Ba5Nb2O10 (space group Cmc21, No. 36) by r2SCAN meta-GGA => n_a 1.988, refractive index for polarisation parallel to the b-axis 2.007, refractive index n_c (E ∥ c) 2.050
Ba4SbAsO (space group I4mm, No. 107) by r2SCAN meta-GGA => refractive index for light polarized perpendicular to the c axis 2.794, refractive index n_c (E ∥ c) 2.744
CdAsP (space group I212121, No. 24) by r2SCAN meta-GGA => n_a 3.528, refractive index for polarisation parallel to the b-axis 3.103, refractive index n_c (E ∥ c) 3.306
In7S10 (space group R32, No. 155) by r2SCAN meta-GGA => refractive index for light polarized perpendicular to the c axis 2.297, refractive index n_c (E ∥ c) 2.392
ZrTi2O6 (space group P1, No. 1) by r2SCAN meta-GGA => refractive index for light polarized at θ = 89° from z and φ = −90° from x 2.310, refractive index for light polarized at θ = 9° from z and φ = 8° from x 2.471, refractive index for light polarized at θ = 81° from z and φ = 180° from x 2.506
wurtzite cadmium telluride (space group P63mc, No. 186) by r2SCAN meta-GGA => refractive index for light polarized perpendicular to the c axis 2.689, refractive index n_c (E ∥ c) 2.711; vs observed: CdTe (F-43m): refractive index 2.84 (at 1000 nm, 295 K), refractive index 2.67 (below the gap)
SrZnO2 (space group Pna21) by r2SCAN meta-GGA => n_a 1.934, refractive index for polarisation parallel to the b-axis 1.882, refractive index n_c (E ∥ c) 1.877
Mg2SnSiAs4 (space group I-4, No. 82) by r2SCAN and r2SCAN+rVV10 => refractive index for light polarized perpendicular to the c axis 2.995, refractive index n_c (E ∥ c) 3.100
Cu2BeGeS4 (space group I-42m, No. 121) by r2SCAN meta-GGA => refractive index for light polarized perpendicular to the c axis 2.746, refractive index n_c (E ∥ c) 2.911
Ag2MgSiTe4 (space group I-42m, No. 121) by r2SCAN meta-GGA => refractive index for light polarized perpendicular to the c axis 2.772, refractive index n_c (E ∥ c) 2.932
ZnInAlTe4 (space group I-4, No. 82) by r2SCAN meta-GGA => refractive index for light polarized perpendicular to the c axis 2.833, refractive index n_c (E ∥ c) 2.834
ZnTi(SO4)3 (space group R3c) by r2SCAN meta-GGA => refractive index for light polarized perpendicular to the c axis 1.769, refractive index n_c (E ∥ c) 1.795